First-principles data

When rhombohedral Bi2Se3 [R-3m] (-3% uniaxial strain along [0001]) is calculated with GFN1-xTB (tight binding) (remark: without LO-TO splitting), the top zone-centre optical mode is 205 cm^-1. Measurements on unstrained Bi2Se3 (R-3m) find a highest zone-centre phonon of 173 cm⁻¹ (Raman). When ReMoB2 [Amm2] is calculated with HSEsol (remark: without LO-TO splitting), the top zone-centre optical mode is 731 cm^-1. We ran DFT-HSE06 on OsAsSe [P21/c, No. 14] (remark: without LO-TO splitting) and found that its top zone-centre optical mode is 320 cm^-1. When Ag2Nb4O11 [R-3c, No. 167] is calculated with DFT-r2SCAN (remark: has imaginary modes; without LO-TO splitting), the top zone-centre optical mode is 850 cm^-1.